At the HSE06 level, orthorhombic KCaI3 (space group Cmcm) shows a theoretical band gap of 4.62 eV.
According to PET-OMat-S (machine-learned potential), rhombohedral SnSi9 (space group R3m) has a G_VRH of 51.85 GPa, an E_VRH of 127.0 GPa, a C11 of 150.3 GPa, a C12 of 40.11 GPa, a C13 of 35.74 GPa and a C33 of 168.8 GPa.
At the r2SCAN level, monoclinic Rb2Zn2O3 (space group P21/c) shows a density ρ of 5.25 g/cm³, an E_hull (compound itself excluded from the hull) of 53 meV per atom and an atomization energy per atom of 3.31 eV atom⁻¹.
At the HSE06 level, tetragonal KBiOSe (space group P4/nmm) shows a ΔH_f of -0.97 eV atom⁻¹.
According to PBEsol, zinc-blende BeSe (space group F-43m) (-0.75% biaxial strain in the (001) plane) has an electron effective mass m* of 0.34 m0.
At the linear response in PBEsol level, rhombohedral Li5Ge2 (space group R-3m) shows a λ of 0.26.
At the HSE06 level, tetragonal GeSi3 (space group P-4m2) ((001)-plane biaxial strain: -2.4%) shows a theoretical minimum direct band gap of 1.591 eV.
According to PBE+D3(BJ), a freestanding sheet of 3R-MoS2 (space group R3m) (4 layers thick) has an energy of cleavage of 0.55 J m⁻².
According to r2SCAN, orthorhombic KH2PO4 (space group Fdd2) has an electronic part of the relative permittivity at the r²SCAN level of 2.24. When KH2PO4 (I-42d) is measured, the electronic permittivity is 2.28 (single crystal, at 500 nm, in the basal plane, square of index near 500 nm, not long-wavelength limit).
According to PBE, tetragonal Mn2RhIr (space group I4/mmm) has a net magnetization of 0.00 Bohr magnetons per atom.
At the r2SCAN level, BaCr2F7 (space group Cc) shows a ΔH_f of -3.35 eV atom⁻¹.
According to r²SCAN+rVV10, monoclinic ThI2Cl2 (space group C2/m) has a ΔH_f of -1.97 eV atom⁻¹.
According to PBEsol with the coupling to phonons, rhombohedral La5Mg (space group R32) has a Sommerfeld coefficient of 33.63 mJ/(mol K²).
According to r2SCAN, hexagonal ThZnGa (space group P-6m2) has a theoretical band gap of 0.00 eV.
According to PET-OMAD-S+D3(BJ) (machine-learned potential), a freestanding sheet of rhombohedral BiSbSeTe2 (space group R3m) (2 layers thick) has an energy of cleavage of 0.71 J m⁻².
At the r2SCAN level, trigonal BiCuS2 (space group P-3m1) shows a density ρ of 6.30 g/cm³, an E_hull (compound itself excluded from the hull) of 45 meV per atom and an atomization energy per atom of 3.34 eV atom⁻¹. Measurements on BiCuS2 (emplectite, Pnma) find a density of 6.38 g/cm³.
At the HSE06 level, orthorhombic CrSBr (space group Pmmn) shows a theoretical band gap of 1.83 eV. Experiment gives it an optical gap of 1.34 eV (295 K, exciton resonance from polarised reflectance).
At the r²SCAN, Reuss's bound at 300 K level, orthorhombic Ni3B (space group Pnma) shows a B_R (300 K, r2SCAN) of 237 GPa.
At the r²SCAN+rVV10 level, orthorhombic Cu2SO4 (space group Fddd) shows a net magnetization of 0.00 Bohr magnetons per atom.
According to r²SCAN+rVV10, Cs3Sb2Br9 (space group P-3m1) has a theoretical Kane energy parameter of the lowest vertical band-to-band transition of 2.20 eV.
At the r2SCAN level, orthorhombic NaLuTi2O6 (space group Pmn21) shows a density ρ of 6.01 g/cm³, an E_hull (compound itself excluded from the hull) of 1 meV per atom and an atomization energy per atom of 6.48 eV atom⁻¹.
According to HSE06, orthorhombic Cr6ThO8 (space group Cmmm) has a theoretical band gap of 2.96 eV.
According to r2SCAN, cubic PdAl (space group P213) has a r2SCAN resistivity of a square wire of width 8 nm at 300 K of 38.4 μΩ-cm.
At the HSE06 level, monoclinic Cs2Ti6O13 (space group C2/m) shows a static dielectric constant of 50.2.
At the r2SCAN level, SrSn3Te4 (space group Pm-3m) (remark: doubtful) shows an energy of mixing ΔE_mix (reference states: SnTe and SrTe, both in space group Fm-3m) of 30.95 meV per atom.
At the r2SCAN level, hexagonal TaWNi3Ir3 (space group P-6m2) shows a mean atomic volume of 13.4 Å^3/atom.
According to G₀W₀@r²SCAN, Li3Sc(BO3)2 (space group P21/c) has a smallest direct energy gap from single-shot GW with r²SCAN orbitals and eigenvalues of 8.46 eV and a difference between the direct and fundamental band gaps (G0W0 from r2SCAN) of 0.05 eV.
According to r2SCAN, monoclinic Eu2ZnH4Br2 (space group C2) (remark: the magnetic order is undecided) has a net magnetization of 1.56 Bohr magnetons per atom.
At the PBEsol level, D022 NbAl3 (space group I4/mmm) (remark: doubtful) shows a phonon-limited basal-plane resistivity at 300 K of 22.31 μΩ-cm, a c-axis electron-phonon resistivity at 300 K of 19.32 μΩ-cm, an electron-phonon coupling parameter of 0.066 and an electronic mean free path at T = 300 K of 43.74 nm.
According to GW (G₀W₀@PBE), tetragonal B2AsSb (space group P-4m2) (at 12 GPa) has a theoretical minimum direct band gap of 1.282 eV.
At the HSE06 level, rhombohedral Bi2SeS2 (space group R3m) shows a theoretical E_g (direct) of 1.13 eV.
At the r2SCAN level, hexagonal Rh7B3(10-12) (space group P63mc) shows a surface energy per unit area of 2.24 J m⁻².